First-principles data

Q: What does MACE-MPA-0 (machine-learned potential) give for NaSrCaInBr6 (R3)?
A: The lowest optical phonon at the zone centre (negative if imaginary) is 39.21 cm⁻¹.

Task: estimate the r2SCAN with HSE06 band edges result for vanadium at the Mg position in Cd2MgS3 (Imm2).
Answer: unpaired electrons (charge +2) 1, unpaired electrons (charge +1) 2 and unpaired electrons (charge 0) 3

Task: estimate the r2SCAN result for PtZr3B3 (Cmcm) (remark: the magnetic order is undecided).
Answer: net moment 0.01 μB per atom

Q: What does r2SCAN give for Pu3PrNa4S8 (R-3m)?
A: The site moments without 4f moments (Pu) is 4.75 μB.

Task: estimate the r2SCAN result for the (211) surface of CaCu2Ga (Pnma).
Answer: surface energy 1.03 J/m²

Q: What does r2SCAN give for PtCuSr3O6(001) surface (C2/c) (terminated by O over SrCu, from the bulk band edges)?
A: The surface electron affinity is 2.72 eV.

Q: What does r2SCAN give for AuCaSr2Ba (P4/mmm)?
A: The electrons outside the atoms per formula unit is 0.16.

Task: estimate the HSEsol result for a (100) film of BiAlO3 (about 8 Å thick (on the ordered crystal's own axes), with La for the outermost Bi).
Answer: calculated smallest direct gap 3.912 eV

Q: What does N12 give for neutral antisite Cd on the Mn sublattice (6-fold site) in cubic CdMn7O12 (40-atom cell)?
A: The density of states within about 0.4 eV of the Fermi level is 0.390 states/eV per atom, the spin polarisation near the Fermi level is -23.29 %, the net spin moment of the cell is 48.43 μB and the largest spin moment on one atom is 3.561 μB.

Task: estimate the r2SCAN+rVV10 result for Y6Si2PTe3 (C2/m).
Answer: elastic constant (C46) -8.0 GPa

Task: estimate the r2SCAN result for Mg3EuCs4F12 (R-3m).
Answer: other spins edge below the valence band top 6.59 eV and other spins edge above the conduction band bottom 0.11 eV

Q: What does PBEsol give for GaNb2 (I4/mmm)?
A: The lowest optical phonon at the zone centre (negative if imaginary) is 183.2 cm⁻¹.

Task: estimate the r2SCAN+U result for La3CoAl2O9 (P-3m1).
Answer: volume 10.9 Å³ per atom

Task: estimate the r2SCAN result for AuLaO3 (Pbcm).
Answer: calculated least direct gap 2.25 eV

Q: What does r2SCAN+rVV10 give for Ga2NiSe4 (P-3m1)?
A: The calculated band gap is 0.92 eV.

Task: estimate the r2SCAN+rVV10 result for BiAgCa(10-12) surface (P63mc) (terminated by Ag over Bi and 2 Ca).
Answer: work function 3.43 eV

Task: estimate the r2SCAN result for CuPtRuNb (Pmmm).
Answer: mean Bader basin volume (Nb) 12.1 Å³, mean Bader basin volume (Ru) 15.9 Å³, mean Bader basin volume (Pt) 18.4 Å³ and mean Bader basin volume (Cu) 11.1 Å³

Q: What does r2SCAN give for MnMg2LaN4 (Pmn21)?
A: The volume is 13.8 Å³ per atom.

Q: What does HSE06+D3 give for BiNO2F6 (Cmmm) (at 1.5 GPa) (remark: without LO-TO splitting)?
A: The top optical phonon is 2609 cm⁻¹.

Task: estimate the r2SCAN result for cubic neodymium aluminate.
Answer: distance to the next valence band 0.00 eV

Q: What does PBEsol give for β-aluminium titanate?
A: The bulk modulus is 194 GPa.

Q: What does r2SCAN give for Ti2CO (R3m)?
A: The shear modulus is 148 GPa, the Young's modulus is 369 GPa, the Poisson ratio is 0.24, the density is 5.12 g/cm³, the hydrostatic bulk modulus is 238 GPa and the universal anisotropy index is 0.48.

Q: What does r2SCAN give for Bi2MgO4 (C2/m)?
A: The lowest optical phonon at the zone centre (negative if imaginary) is 60.05 cm⁻¹, the mean electronic relative permittivity is 4.854 and the long-wavelength refractive index (mean over directions) is 2.203.

Q: What does r2SCAN+U give for strontium iron tungstate (Sr2FeWO6) (P21/c)?
A: The volume is 12.7 Å³ per atom.
In experiments on Sr2FeWO6 (P21/c), the volume is 12.57 Å³/atom (diffraction).

Task: estimate the r2SCAN+rVV10 result for C16H14O6Zn (P21).
Answer: gap slope with pressure -56.9 meV/GPa, calculated gap slope with log volume 1.03 eV, calculated least direct gap slope with log volume 0.89 eV and hydrostatic bulk modulus 18.1 GPa

Task: estimate the r2SCAN result for MnCe2Se4 (P21).
Answer: net moment 0.00 μB per atom

Task: estimate the HLE16 result for BeNaAs (P-6m2).
Answer: hole mass (harmonic mean over directions) 0.719 m_e

Task: estimate the r2SCAN result for Sn3AgSr4 (Pmm2).
Answer: field gradient Vzz (Ag) -10.9 ×10²¹ V/m² and field gradient's asymmetry (Ag) 0.73

Task: estimate the r2SCAN result for VAg3F8 (C222).
Answer: electron mass (along c) 2.1 m_e, electron mass (along b) 12 m_e and electron mass (along a) 13 m_e

Task: estimate the r2SCAN result for inverse spinel Mg2SnO4 (Imma) (at 300 K).
Answer: cubic forces at classical thermal displacements percent of harmonic 15, four phonon percent of heat carrying phonons scattering 3 and tunnelling percent of conductivity 2

Q: What does r2SCAN give for Au4Rb10Se (R-3m)?
A: The resistivity times mean free path along worst axis is 164 ×10⁻¹⁶ Ω m² and the spin polarisation of current is -7 %.

Task: estimate the r2SCAN result for GaRu5Sc2Si2 (P4/mbm).
Answer: mean interband ε2 from 800 to 2500 nm 19